Computed values

VO(SeO3) (P21/c), O and Se on each other's sites, charge: 0 by r2SCAN+U (remark: ends as another defect, in which an exchanged atom lies far from the site that it was given) => energy to exchange two nearby atoms 4.90 eV
Sr5Pa5O18 (P-1) by r2SCAN => net moment 0.04 μB per atom
Ag5Se (Cmmm) by r2SCAN => shear modulus 20.8 GPa, Young's modulus 57.8 GPa, Poisson ratio 0.39, density 9.46 g/cm³, hydrostatic bulk modulus 88.8 GPa, universal anisotropy index 0.49
m-zirconia, Ga_Zr-N_O complex by r2SCAN (remark: Ga_Zr–N_O(+6) may not be converged) => metastable transition level above valence band (+6/+5) 0.24 eV
NaAt (Fm-3m) by HSE06 => calculated band gap 3.41 eV
ilmenite NiTiO3 (R-3), on the r2SCAN+U structure by G0W0 from r2SCAN => calculated band gap 3.69 eV
NbAg4Zn5 (P4/mmm) by r2SCAN => permittivity at 633 nm (ε1) -7.0, permittivity at 633 nm (ε2) 16
C7H3BrFNO3 (P21) by r2SCAN+rVV10 => hole mass (along b) 3.6 m_e, hole mass (along a) 7.0 m_e
Ca2InNbO6 (P21/c) by r2SCAN => bulk over shear modulus 1.95, longitudinal sound speed 7.31 km/s, transverse sound speed 4.03 km/s, mean sound speed 4.49 km/s, Debye temperature 577 K, minimum lattice thermal conductivity 1.6 W/(m K)
C16H8Br2P2O2 (P21/c) by HSE06+D3 (remark: doubtful: the cells may differ in a second way, such as a distortion that only some of them made, so their differences needn't come from the stated change) => density 2.093 g/cm³, mean distance to the nearest neighbour 1.266 Å, lattice constant a 12.26 Å, lattice constant b 4.530 Å, lattice constant c 13.93 Å, β of the conventional cell 111.3 °
R-niobium pentoxide, point defect C_O, crystallographic site 2a located at 0, 0, 0 by r2SCAN with HSE06 band edges => transition level above valence band (+4/+3) 2.72 eV, transition level below conduction band (+4/+3) 1.00 eV, transition level above valence band (0/-2) 3.48 eV, transition level below conduction band (0/-2) 0.24 eV
Cs3PmDy2Te6 (C2/m) by HSE06 (remark: 4f levels left out) => calculated band gap 1.88 eV
Al4TiO8 (C2/m), point defect Ga_Ti, growth conditions most conducive to defect formation by r2SCAN with HSE06 band edges (remark: further charges may be stable) => formation energy with Fermi level in mid gap 0.81 eV
Ti contact to Ge(001) by r2SCAN with HSE06 band edges => electron barrier 0.45 eV, hole barrier 0.21 eV [measured: Ti on Ge: Schottky barrier for electrons = 0.56 eV (n-type)]
P-43n Ag3PO4(110) on Imma Zn2SnO4(010) [spinel (110)] by r2SCAN+rVV10 with HSE06 band edges => valence offset (film less substrate) 0.51 eV, conduction offset (film less substrate) -0.54 eV
glassy O0.7143Ta0.2857, point defect Co_Ta, arithmetic mean over sites by HSE06 (remark: this method missed its lab check; a learned potential made the glass; only 3 of 6 sites gave a value) => vertical level above valence band (charge -1 to 0) 0.17 eV, vertical level below conduction band (charge -1 to 0) 4.77 eV, vertical level above valence band (charge -2 to -1) 0.32 eV, vertical level below conduction band (charge -2 to -1) 4.59 eV
SrPtGe (P213), (001) surface, 9.9 Å film by HISS (remark: doubtful: it includes the strain energy of another functional's geometry) => surface energy 1.11 J/m²
selenium (Se) (Pm-3m) by MACE-MPA-0 (machine-learned potential) => volume 23.5 Å³ per atom [measured: Se (P21/c): volume = 29.25 Å³/atom (150 K, diffraction)]
LiAm(CO3)2 (C2/c) by r2SCAN => net moment 0.60 μB per atom
β-NaFeO2-type cadmium germanium nitride by r2SCAN shifted to the HSE06 gap => refractive index at long wavelengths 2.34, electronic permittivity 5.50, refractive index at 589 nm 2.50, birefringence at long wavelengths 0.033, birefringence at 589 nm 0.017, onset of direct absorption at 1 per μm 2.34 eV
wulfenite (lead molybdate) (I41/a) by HSE06 => calculated least direct gap 3.89 eV
SrP2 (P21/c) by HSE06+SOC => undoped Seebeck coefficient (best conducting, 900 K) -228 μV/K, undoped Seebeck coefficient (third, 900 K) -423 μV/K
CaCu3Ga2Sb2O12 (Pn-3) by r2SCAN => calculated band gap 1.82 eV
Zn2In3Sn (P-4m2) by r2SCAN => density 6.93 g/cm³, energy above competing phases 38 meV/atom, cohesive energy 2.20 eV/atom, states at Fermi level 0.36 per eV per atom
MgCoSnS3 (Pnma) by r2SCAN => largest atomic moment 2.33 μB, magnetisation 0.00 T, lead of parallel spins over the best other order -59.5 meV per magnetic atom
VSiF6 (R-3), (10-14) facet, terminated by F over F and VSiF2 by r2SCAN+U => surface energy 0.97 J/m²
PrRhIn5 (P4/mmm), dilute Al solute by r2SCAN (remark: it replaces In; with a chemical potential of -0.39 eV for the replaced atom) => heat of solution from its element -0.34 eV
Sr2SmNbO6 (P21/c) by r2SCAN => rms displacement at 298 K (Nb, a) 0.060 Å, rms displacement at 298 K (Nb, b) 0.060 Å, rms displacement at 298 K (Nb, c) 0.060 Å, rms displacement at 298 K (O, a) 0.093 Å, rms displacement at 298 K (O, b) 0.095 Å, rms displacement at 298 K (O, c) 0.096 Å
Cs2Cd2SPo2 (C2/m), (010) facet, t_film = 9.4 Å by r2SCAN+rVV10 (remark: doubtful: it includes the strain energy of another functional's geometry) => surface energy 0.36 J/m²
Mg2CuSi2 (C2/m) by r2SCAN => resistivity times mean free path along worst axis 29.6 ×10⁻¹⁶ Ω m²
rubidium hexafluoroplatinate(IV) (Rb2PtF6) (P-3m1), holes by r2SCAN+SOC (remark: The holes are so heavy that they may hop rather than move in bands, which the calculation assumes) => highest power factor over relaxation time (300 K) 2.6 ×10¹⁰ W/(m K² s), highest power factor over relaxation time (600 K) 1.5 ×10¹⁰ W/(m K² s), highest power factor over relaxation time (900 K) 1.0 ×10¹⁰ W/(m K² s)
orthorhombic bismuth vanadate, point defect Vac_O, 8d site (0.15, 0.31, 0.04) by r2SCAN with HSE06 band edges (remark: further charges may be stable) => transition level above valence band (+2/+1) 2.98 eV, transition level below conduction band (+2/+1) 0.75 eV